Task: estimate the UppASD result for MgEu₂H₆ in P3̄m1 (low: 30, high: 60, field: 5).
Answer: average −ΔSM (30–60 K, μ₀ΔH = 5 T) 12.1 J/(kg K), maximum isothermal entropy change for a 0–5 T field change 21.0 J/(kg K) and MC-simulated Curie point 61 K
As measured, MgEu2H6 (P-3m1) has a Curie temperature of 31.6 K.